| crystal | symmetry | system | method | result | lab value |
|---|---|---|---|---|---|
| CaV2O6 | C2/m | - | r2SCAN meta-GGA | mean Bader basin volume V_Bader of Ca 11.8 Å^3; mean Bader basin volume V_Bader of V 6.6 Å^3; mean Bader basin volume V_Bader of O 14.3 Å^3 | - |
| Li2Ga | Cmcm, #63 | uniaxial [010] strain of -2% | DFT (PBEsol) | cell volume per atom 14.8 A^3/atom | unstrained Li2Ga (Cmcm): volume 15.83 Å³/atom (diffraction) |
| ScIn2YN4 | Pmm2, #25 | - | DFT (PBEsol) | cell volume per atom 15.7 A^3/atom | - |
| WO2I2 | P4/mmm, #123 | - | r2SCAN+rVV10 | ρ × λ (worst axis) 359 ×10⁻¹⁶ Ω m² | - |